| Formula | Symmetry | System | measured | Functional | Calculated minimum direct energy gap [eV] |
|---|---|---|---|---|---|
| scheelite-type SrWO₄ | - | uniaxial [110] strain of +3%, laterally clamped | - | mBJ | 5.504 |
| Sn₂ZnSSe₂ | Cmc2₁ | - | - | hybrid DFT (HSE06) | 1.992 |
| CsPbCO₃F | P6̄m2 | +1.5% biaxial strain in (0001), no Poisson relaxation | - | DFT (r2SCAN) | 4.203 |
| TiRuO₃ | R3̄ | - | - | B1WC | 1.812 |
| Ag₄SiGeS₆ | P1 | - | - | hybrid DFT (HSE06) | 2.021 |
| hexagonal La2O3 | P-3m1 | +0.75% uniaxial strain along [1-100] | La2O3 (C-form, Ia-3): optical gap = 5.6 eV (film, onset of strong absorption, UV absorption edge) | mBEEF | 4.553 |
| CdMg₃S₂Te₂ | Pm | - | - | DFT (r2SCAN) | 1.483 |
| wurtzite ZnTe | - | (0001) biaxial strain, ε = -1.2% | ZnTe (P63mc): band gap = 2.3 eV (nanostructure, micro-photoluminescence of single nanowires at room temperature) | hybrid DFT (HSE06) | 2.284 |